{"formula": "IrSn", "sg": "P3̄m1", "case": "Ge_Ir, substituted fraction x = 1/18", "xc": "optB88-vdW", "density of electronic states g(E) within roughly 0.4 eV on either side of the Fermi level [states/eV per atom]": 0.462}
{"formula": "AgTe₃", "sg": "R3̄m", "xc": "r²SCAN+rVV10", "atomic volume [Å3/atom]": 28, "experiment": "AgTe3 (R3m): volume 28.44 Å³/atom (diffraction)"}
{"formula": "Nb3As", "sg": "Pm-3n", "case": "(110) surface", "xc": "DFT (r2SCAN)", "specific surface energy [J/m2]": 1.9}
{"formula": "CdZn₄Te₄S", "sg": "Imm2", "case": "Va_S, in the growth limit that most favours this defect", "xc": "r²SCAN+rVV10 with HSE06 band edges", "formation energy with the Fermi level at midgap [eV]": 1.26}
{"formula": "monoclinic FePO₄", "case": "at a temperature of 300 K", "xc": "r²SCAN+U", "third-order force as a percentage of the second-order force for classical thermal displacements": 14, "percentage contribution of four-phonon processes to the scattering of heat-carrying phonons": 25, "percentage of lattice thermal conductivity from wave-like tunnelling": 16}
{"formula": "CaCdSi2O6", "sg": "P-1", "xc": "DFT (r2SCAN)", "Cd 4d PDOS per atom integrated over occupied states": 9.9, "band center ε_4d − E_VBM of occupied Cd states [eV]": -5.81, "Si 3p PDOS per atom integrated over occupied states": 0.9, "band center ε_3p − E_VBM of occupied Si states [eV]": -4.19, "O 2p PDOS per atom integrated over occupied states": 5.2, "band center ε_2p − E_VBM of occupied O states [eV]": -2.43}
{"formula": "Rb2TlCu2F7", "sg": "I4/mmm", "xc": "hybrid DFT (HSE06)", "calculated minimum direct band gap [eV]": 3.67}
{"formula": "LiAgMoO₄", "sg": "I4̄", "xc": "DFT (r2SCAN)", "total (electronic + ionic) dielectric constant": 6}
{"formula": "Cu2C4N2H3SCl", "sg": "P-1", "xc": "hybrid DFT (HSE06)", "calculated monolayer bandgap Eg [eV]": 2.31}
{"formula": "AlVO₃", "sg": "Pnma", "xc": "r²SCAN+U and HSE06", "electronic dielectric constant": 4.60, "refractive index n": 2.14, "birefringence": 0.136, "below-gap reflectance": 0.132, "high-frequency polarizability α∞ [Å³ per formula unit]": 5.78, "highest LO frequency of the IR-active modes [cm⁻¹]": 834}
{"formula": "MnCo₃Al₂", "sg": "P3̄m1", "case": "+1.5% [0001] uniaxial strain", "xc": "DFT (r2SCAN)", "net spin moment [Bohr magnetons per atom]": 0.7}
{"formula": "VNiP", "sg": "Pnma", "xc": "DFT (r2SCAN)", "remark": "metallic, and in good metals electrons carry most of the heat", "Pugh's ratio B/G": 1.70, "compressional wave velocity [km/s]": 6.95, "transverse elastic wave velocity vt [km/s]": 3.99, "mean sound speed [km/s]": 4.43, "ΘD [K]": 582, "κph,min [W/(m K)]": 1.6}
{"formula": "Zn2SnSiAs4", "sg": "I-4", "case": "self-trapped hole", "xc": "DFT (r2SCAN)", "remark": "no self-trapped carrier was found", "self-trapping energy [eV]": 0.00}
{"formula": "C₈H₆N₂O₂Te₄", "sg": "P1̄", "case": "(010) biaxial strain, ε = -2%", "xc": "v2-sregTM", "density of electronic states g(E) within roughly 0.4 eV on either side of the Fermi level [states/eV per atom]": 0.088}
{"formula": "HfTeSe₄", "sg": "C2/m", "xc": "r²SCAN+rVV10 and r²SCAN", "mean polar LO phonon energy [meV]": 21}
{"formula": "TaPtGa", "sg": "F4̄3m", "xc": "HSE06 + SOC", "thermoelectric power of the undoped crystal at 900 K with density-of-states scattering [μV/K]": -598}